First-principles data

We ran HSE06 on Li2SiO3 in No. 36 and found that its computed band gap is 7.17 eV.
When CsNi2Se3 in No. 164 is calculated with r2SCAN+rVV10, the computed band gap is 0.63 eV.
We ran r2SCAN+rVV10 on CsRbKSb in No. 164 and found that its computed band gap is 0.58 eV.
When MoO3 in No. 63 (-1% uniaxial strain along [010]) is calculated with optB88-vdW, the computed band gap is 0.00 eV. Experiment gives unstrained MoO3 (orthorhombic alpha-MoO3, Pnma) a band gap of 3.2 eV.
When Li2GdHoF8 in No. 82 is calculated with r2SCAN (remark: 4f levels left out), the computed band gap is 6.57 eV.
We ran HSEsol on a (11-20)-oriented surface of LaIrZn in No. 187 (10.8 Å film) and found that its computed band gap is 0.00 eV.
When SrCaBi4O8 in No. 8 is calculated with DD-RSH-CAM, the computed band gap is 4.46 eV.
We ran HSE06 on CaCdOS in No. 186 (+0.5% uniaxial strain along [0001]) and found that its computed band gap is 2.81 eV.
When Ca2ScPt3Ge4 in No. 115 is calculated with r2SCAN, the computed band gap is 0.00 eV.
We ran SCAN on YVO4 in I41/amd (+2% biaxial strain in the (100) plane) and found that its computed band gap is 3.30 eV. In experiments on unstrained YVO4 (I41/amd), the band gap is 3.8 eV.
When NbSe2H in No. 160 is calculated with mBJ, the computed band gap is 1.64 eV.
We ran BEEF-vdW on YLuZnIn in No. 119 and found that its computed band gap is 0.00 eV.